DFT results

| Compound | Space group | System | Method | Mean atomic volume [Å³ per atom] | measured |
|---|---|---|---|---|---|
| CaFeCoB2 | I-4m2 | - | DFT (r2SCAN) | 13 | - |
| orthorhombic CrAg₂O₄ | - | - | B3LYP | 15 | volume 13.99 Å³/atom (diffraction) |
| cubic SnPb₆O₈ | Fm-3m, #225 | - | PBEsol+D3(BJ) | 17 | - |
| monoclinic Sr₂GeSe₂S₂ | P2₁/m, #11 | - | r2SCAN+rVV10 | 26 | - |
| InAl2As3 | Cc | - | r2SCAN+rVV10 | 24 | - |
| rhombohedral Ir₃Y₄ | R-3m, #166 | - | DFT (r2SCAN) | 22 | - |
| Sc8N5 | R-3m | - | DFT (r2SCAN) | 15 | - |
| tetragonal RuMn₄V₅ | P4/mmm, #123 | no spin | DFT (r2SCAN) | 12 | - |
| MgZr2ScRu2 | P4mm | - | DFT (r2SCAN) | 19 | - |
| orthorhombic Ni₂FeHf₃ | Cmmm, #65 | - | DFT (r2SCAN) | 16 | - |
| monoclinic Hg₃ZnCd₆Se₂Te₈ | Pm, #6 | - | DFT-PBEsol | 32 | - |
| LaZn3Si | Fmm2 | - | hybrid DFT (HSE06) | 19 | - |